DFT results

r2SCAN run on Zr3Pd2PtIn3 [P-62m], (11-21) surface, ending in half a plane of Pt over In and, on the other side, ending in half a plane of Pt over 2 Pd finished: average surface energy of the two slab faces = 1.52 J/m^2, directionally averaged mean tensile surface stress f = 1.6 N/m
r2SCAN+U run on Tl2Ni3F8 [C2/m] finished: Js = 0.34 T
PET-OMat-S (machine-learned potential) run on CaCuAs [P6_3/mmc] (remark: without LO-TO splitting) finished: highest phonon wavenumber at q = 0 (without LO–TO splitting) = 238 cm⁻¹
r2SCAN run on Zr4SbAs2P [P-6m2] finished: E_form = -1.2 eV atom⁻¹
r2SCAN run on Ba2CuHgO4 [P4/mmm] finished: ratio of bulk modulus to shear modulus = 2.83, P-wave velocity VP = 3.94 km/s, shear wave velocity = 1.93 km/s, Debye sound velocity vD = 2.17 km/s, Debye temperature = 245 K, κ_min = 0.63 W/(m·K)
GW (G0W0 from r2SCAN) run on Ge(SeO3)2 [P2_1/c] finished: calculated energy band gap = 6.8 eV [lab value: band gap 5.27 eV (powder, optical diffuse reflectance)]
r2SCAN+rVV10 run on NbOIBr [C2] finished: me* along b = 0.47 mₑ, electron effective mass in a direction tilted 2 degrees from the c axis = 0.82 mₑ, electron effective mass at 2° from the normal to the bc plane = 24 mₑ
r2SCAN run on Li2PdP2O7 [Imma] finished: elastic constant C44 = 27.5 GPa, elastic constant C55 = 33.3 GPa, elastic constant C66 = 13.7 GPa
HSE06 run on C18H20O2 [P-1] finished: calculated energy band gap = 4.6 eV
r2SCAN+rVV10 run on AsSBr [P2_1/c] finished: centroid of the occupied Br 4p PDOS (E_VBM = 0) = -2.09 eV
r2SCAN with HSE06 band edges run on β-SrCN2 [R-3m], strontium vacancy (remark: further charges may be stable) finished: (-/2-) defect level above the top of the valence band = 1.83 eV, (-/2-) defect level below the bottom of the conduction band = 2.55 eV
r2SCAN+rVV10 run on Fd-3m NdMg2(100) on Pm-3m TiIr3(100) finished: work of separation per unit area = 3.95 J/m^2, shortest film–substrate distance = 2.63 Å, work function of the film minus that of the substrate = -2.02 eV
r2SCAN+U run on EuFeTeO6 [P-31c] finished: calculated smallest valence-to-conduction band separation at the same k-point = 0.26 eV, calculated band gap in the presence of spin-orbit coupling = 0.25 eV
r2SCAN run on delafossite CuAlO2 [R-3m], evaluated at temperature T = 300 K finished: frequency at 50% cumulative lattice thermal conductivity = 143 cm⁻¹, frequency at 90% cumulative lattice thermal conductivity = 378 cm⁻¹
r2SCAN run on Sr4NF5 [Immm], evaluated at temperature T = 300 K finished: median vg (heat carriers, lowest-κ direction) = 1.9 km/s, median lifetime of phonons carrying heat along the worst-conducting direction = 12 ps
r2SCAN run on Al7C3N3 [P6_3mc] finished: vibrational contribution to the free energy at 50 K = 91 meV/atom, vibrational contribution to the free energy at 100 K = 91 meV/atom, vibrational contribution to the free energy at 200 K = 87 meV/atom, vibrational contribution to the free energy at 298 K = 78 meV/atom, vibrational contribution to the free energy at 600 K = 19 meV/atom, vibrational contribution to the free energy at 1000 K = -112 meV/atom
r2SCAN run on Cu2AsSe4 [P-42m] finished: size of the As NMR quadrupolar coupling CQ = 15.3 MHz, highest As NQR frequency = 7.67 MHz, electric field gradient (EFG) Vzz at selenium nuclei = 43.3 ×10²¹ V/m², asymmetry parameter η of the Se EFG tensor = 0.16
HSE06 run on amorphous Zr33.33O66.67, substitutional lithium on the zirconium site (remark: this method missed its lab check; a learned potential made the glass) finished: trap level σ over sites (vertical transition -2 → -3, energies from Ev) = 0.18 eV
r2SCAN run on SrLaAuIn [F-43m] finished: modulus of elasticity in shear = 15.4 GPa, modulus of elasticity = 41.7 GPa, Poisson's ratio = 0.36, density ρ = 7.55 g/cm^3, bulk modulus = 48.2 GPa, universal anisotropy factor AU = 1.5
DD-RSH-CAM run on TmAl3C3 [P6_3/mmc], carbon vacancy, Wyckoff 4f, x = 1/3, y = 2/3, z = 0.09 (remark: further charges may be stable; 4f levels left out) finished: (2+/+) defect level above the top of the valence band = 0.64 eV, (2+/+) defect level below the bottom of the conduction band = 0.00 eV, (+/0) defect level above the top of the valence band = 0.64 eV, (+/0) defect level below the bottom of the conduction band = 0.00 eV
r2SCAN+U run on Mn2Fe3Nb(PO4)6 [R3] finished: ab-plane hole mass = 11 mₑ, hole effective mass along c = 2.2 mₑ
r2SCAN run on Ba3Ti2O7 [Fmm2] finished: density ρ = 5.96 g/cm^3, energy relative to the most stable decomposition products = 5 meV/atom, cohesive energy (E_coh) = 6.28 eV atom⁻¹
r2SCAN+U run on TlNiCo3O8 [C2/m] finished: E(VB) − E(VB−1) in the spin channel of the valence-band maximum = 0.02 eV
r2SCAN+SOC run on Y4SnPTe2 [P2/m], neutral P-on-Te antisite (site 2 of 2), 32-atom cell finished: density of states within about 0.4 eV of the Fermi energy = 0.272 states/eV per atom
rMS-RPBEl run on Cr6AgSe8 [R-3] finished: E_form = -0.2 eV atom⁻¹
r2SCAN+U run on CaLaCoNbO6 [Pc] finished: Néel temperature = 16 K, TMF = 23 K, TCW = -24 K, magnon bandwidth = 4.0 meV, maximum magnon velocity v_max = 2.8 km/s
HSE06 run on Sr2MnAlO6 [Fm-3m] finished: largest sphere-integrated Mn moment magnitude = 2.50 μ_B, largest sphere-integrated O moment magnitude = 0.19 μ_B
r2SCAN run on RbLi6NpO6 [R-3m] finished: convex hull distance ΔE_hull = 0.0 meV/atom, cohesive energy (E_coh) = 4.65 eV atom⁻¹, density ρ = 4.94 g/cm^3, ΔEf with SOC = -2.407 eV atom⁻¹
r2SCAN+U run on MoP3O9 [Cc] finished: elastic constant C11 = 106 GPa, elastic constant C12 = 35.3 GPa, elastic constant C13 = 20.8 GPa, elastic constant C22 = 108 GPa, elastic constant C23 = 43.0 GPa, elastic constant C33 = 73.7 GPa
r2SCAN with HSE06 band edges run on alpha-NaFeO2-type SrHfN2, native hafnium interstitial (remark: further charges may be stable) finished: (4+/3+) defect level above the top of the valence band = 1.17 eV, (4+/3+) defect level below the bottom of the conduction band = 0.02 eV, (3+/2+) defect level above the top of the valence band = 1.18 eV, (3+/2+) defect level below the bottom of the conduction band = 0.01 eV, (2+/+) defect level above the top of the valence band = 1.19 eV, (2+/+) defect level below the bottom of the conduction band = 0.00 eV
r2SCAN+U+rVV10 run on YCrCl6 [C2] finished: convex hull distance ΔE_hull = 33 meV/atom, density ρ = 2.84 g/cm^3
r2SCAN run on Hf3SnO8 [Immm] finished: interband spacing to the next-higher band at the electron band edge = 1.45 eV, minimum VB1–VB2 splitting over states near the VBM = 0.44 eV, effective hole mass mh* along the direction of smallest mass = 1.82 mₑ, largest principal effective mass of holes = 2.12 mₑ, depth of the highest opposite-spin valence state below the valence band maximum = 0.00 eV, energy separation to the next band at the valence band maximum = 0.46 eV